[r2SCAN with HSE06 band edges] SnBiSbO6 (P312, trigonal), oxygen vacancy (V_{O}) (remark: further charges may be stable): ZPL energy for electron capture by the +2 charge state = 1.78 eV, lattice relaxation energy for electron capture by the +2 charge state = 1.20 eV, ⟨ħω⟩ (e⁻ capture, initial q = +2) = 38 meV, Huang–Rhys factor (lower bound) for electron capture in the +2 charge state = 31.8, classical barrier for nonradiative electron capture in the +2 charge state = 0.07 eV
[DFT (r2SCAN)] SnZr6Te (Pm-3, cubic): single-crystal elastic constant C11 = 209 GPa, single-crystal elastic constant C12 = 56.6 GPa, single-crystal elastic constant C44 = 21.3 GPa
[B3LYP] orthorhombic NbAgO3 (Pbcm, orthorhombic), with r2SCAN cell and atomic positions: calculated direct band gap = 3.56 eV [lab value: band gap 2.8 eV (polycrystal, UV-vis absorption)]
[DFT (r2SCAN)] Na3Al(BO3)2 (P-3m1): aluminum electric field gradient (Vzz) = 0.12 ×10²¹ V/m², EFG asymmetry parameter η at the Al site = 0.00, Al quadrupolar coupling constant CQ (absolute value) = 0.426 MHz, max. NQR freq. (Al) = 0.128 MHz, boron electric field gradient (Vzz) = 2.77 ×10²¹ V/m², EFG asymmetry parameter η at the B site = 0.00